Computed values

When NdNbO4 (C2/c) is measured, the static permittivity is 19.6 (ceramic, at microwave frequency). DFT-r2SCAN gives NdNbO4 (C2/c) a static dielectric constant ε_0 of 20.6. r2SCAN+rVV10 predicts that Na₂PtS₂ (C2/m, No. 12) has a static dielectric constant ε_0 of 8.6. Experimentally, La2O3 (Ia-3) has a static permittivity of 16 (film, 9 nm, MOS capacitance at room temperature). DFT-r2SCAN predicts that cubic lanthanum(III) oxide (Ia-3, No. 206) (+2.4% biaxial strain in the (111) plane, other dimensions held) has a static dielectric constant ε_0 of 20.4. r2SCAN+rVV10 gives BeGe₂F₆ (C2, No. 5) a static dielectric constant ε_0 of 10.2. DFT-PBEsol gives Al4AsP3 (P-43m) (remark: doubtful) a static dielectric constant ε_0 of 10.8. r2SCAN+rVV10 gives bismuth telluride iodide (Pnma, No. 62) a static dielectric constant ε_0 of 31.1. Experimentally, TiO2 (rutile, P42/mnm) has a static permittivity of 173 (single crystal, along the principal crystal axis). DFT-r2SCAN gives ramsdellite titania (Pnma, No. 62) a static dielectric constant ε_0 of 53.9. r2SCAN+rVV10 gives NaAsTe2 (R-3m) a static dielectric constant ε_0 of 89.7. DFT-PBEsol predicts that barium selenite (P2₁/m, No. 11) has a static dielectric constant ε_0 of 10.6. r2SCAN+rVV10 predicts that K₂BeZnAs₂ (Pmmn, No. 59) has a static dielectric constant ε_0 of 9.8. DFT-r2SCAN gives lutetium orthophosphate (Cmcm, No. 63) a static dielectric constant ε_0 of 14.4. r2SCAN+rVV10 predicts that KSbTe₂ (R-3m, No. 166) has a static dielectric constant ε_0 of 47.4. DFT-r2SCAN predicts that Sr₄Cl₅F₃ (Pm, No. 6) has a static dielectric constant ε_0 of 9.2. DFT-PBE gives CsKClI (R3m) (+3.38% shear strain between [1-100] and [0001]) a static dielectric constant ε_0 of 6.4. r2SCAN+rVV10 predicts that Na₃PSe₂S₂ (Fmm2, No. 42) has a static dielectric constant ε_0 of 9.3. Experiment gives unstrained Si3N4 (P63/m) a static permittivity of 7.9 (ceramic, hot-pressed, at 10 GHz). DFT-PBEsol gives β-trisilicon tetranitride (+3.6% biaxial strain in the (0001) plane) a static dielectric constant ε_0 of 8.5. DFT-PBEsol gives NaPSeTe (R3m) a static dielectric constant ε_0 of 102.3. r2SCAN+rVV10 gives mercury(I) bromide (I4/mmm, No. 139) a static dielectric constant ε_0 of 14.0. DFT-PBE gives Ca₃PI₃ (Pm-3m, No. 221) a static dielectric constant ε_0 of 26.3. DFT (LDA) gives ordered Ga₀.₅Al₀.₅P (P-4m2, No. 115) a static dielectric constant ε_0 of 11.5. In experiments on unstrained B (β-B, R-3m), the static permittivity is 13 (at 0.5 MHz). DFT-PBEsol gives alpha-elemental boron (-0.8% biaxial strain in the (10-10) plane) a static dielectric constant ε_0 of 9.7. DFT-PBEsol gives K₄Mg₄SbP₃ (I4mm, No. 107) a static dielectric constant ε_0 of 12.3. r2SCAN+rVV10 predicts that MgBeF₄ (Cmcm, No. 63) has a static dielectric constant ε_0 of 5.0. Measurements on YAlO3 (Pnma) find a static permittivity of 15.7 (at 10 GHz). DFT-PBEsol predicts that YAlO3 (R-3c) (remark: doubtful) has a static dielectric constant ε_0 of 56.5.